Simulation summary

Y2P (P-3m1) | r2SCAN+rVV10 | energy of formation -1.19 eV per atom
Ce2US6 (Immm) | r2SCAN meta-GGA | energy of formation -1.96 eV per atom
V<sub>3</sub>BiPb<sub>3</sub>O<sub>12</sub> (#9) | PBE+D3 | energy of formation -1.94 eV per atom
ZnNaRb<sub>2</sub>As<sub>2</sub> (#72) | r2SCAN+rVV10 | energy of formation -0.49 eV per atom
CoRu<sub>4</sub>V<sub>5</sub> (#123) | LAK (remark: doubtful: it includes the strain energy of another functional's geometry) | energy of formation -0.33 eV per atom
LaRh2GeP (P4/nmm) | r2SCAN meta-GGA | energy of formation -1.08 eV per atom
NbInSn (Cmcm) | r2SCAN+SOC | energy of formation -0.02 eV per atom
Ir<sub>2</sub>YGe<sub>2</sub> (#129) | SOGGA11 | energy of formation -0.92 eV per atom
KF<sub>6</sub>H (#12) | r2SCAN meta-GGA | energy of formation -1.21 eV per atom
TaO (R-3m) | r2SCAN meta-GGA | energy of formation -2.07 eV per atom
GaTiAu<sub>2</sub> (#225) | r2SCAN meta-GGA | energy of formation -0.32 eV per atom
Rh<sub>9</sub>FeNb<sub>2</sub> (#123) | r2SCAN meta-GGA | energy of formation -0.42 eV per atom
W<sub>3</sub>NbS<sub>8</sub> (#166) | rev-vdW-DF2 | energy of formation -0.81 eV per atom
V<sub>3</sub>WC<sub>2</sub>N<sub>2</sub> (#187) | PET-OMat-S (machine-learned potential) | energy of formation -0.54 eV per atom
Sn<sub>6</sub>NiSc<sub>2</sub> (#65) | r2SCAN meta-GGA | energy of formation -0.36 eV per atom
half-Heusler PtTiGe | r2SCAN+rVV10 | energy of formation -0.96 eV per atom
Ni<sub>6</sub>Pt<sub>5</sub>Co (#71) | PET-OMat-S (machine-learned potential) | energy of formation -0.08 eV per atom
MnCd<sub>4</sub>SeS<sub>4</sub> (#82) | r2SCAN+rVV10 | energy of formation -0.82 eV per atom
Pd3ZnSb8 (R-3) | r2SCAN meta-GGA | energy of formation -0.22 eV per atom
SnZn<sub>2</sub>LiO<sub>4</sub> (#121) | r2SCAN meta-GGA | energy of formation -1.60 eV per atom
Fe<sub>2</sub>LiOF<sub>5</sub> (#7) | r2SCAN+U | energy of formation -2.56 eV per atom
CdAgNaSe<sub>2</sub> (#156) | TPSS | energy of formation -0.60 eV per atom
AlBeCsTe<sub>3</sub> (#15) | r2SCAN+rVV10 | energy of formation -0.81 eV per atom
IrRu<sub>3</sub>W<sub>4</sub> (#42) | DFT (PBEsol) | energy of formation -0.03 eV per atom
Hf3NbAl12 (Im-3m) | r2SCAN meta-GGA | energy of formation -0.38 eV per atom
Zn<sub>2</sub>Ca<sub>3</sub>Li<sub>2</sub>P<sub>4</sub> (#164) | r2SCAN+rVV10 | energy of formation -1.01 eV per atom
AgNCO (P21/m) | DFT-LDA (remark: doubtful: it relaxed to a cell whose proportions differ from the given one's by over 8%) | energy of formation -0.32 eV per atom [measured: formation enthalpy = -22.8 kcal/mol (cyanate, 298 K)]
kesterite SnZnCu<sub>2</sub>S<sub>4</sub> | B3LYP | energy of formation -0.61 eV per atom [measured: formation enthalpy = -467.6 kJ/mol]
ZnLiNaSiSe<sub>4</sub> (#7) | r2SCAN meta-GGA | energy of formation -0.95 eV per atom
Ni<sub>3</sub>CoB<sub>4</sub> (#8) | DFT-LDA (remark: doubtful: it includes the strain energy of another functional's geometry) | energy of formation -0.39 eV per atom
chalcopyrite InCuS<sub>2</sub> | HSEsol | energy of formation -0.65 eV per atom [measured: formation enthalpy = -221.7 kJ/mol]
Ta<sub>4</sub>Ti<sub>2</sub>N<sub>3</sub> (#8) | LAK (remark: doubtful: it includes the strain energy of another functional's geometry) | energy of formation -1.12 eV per atom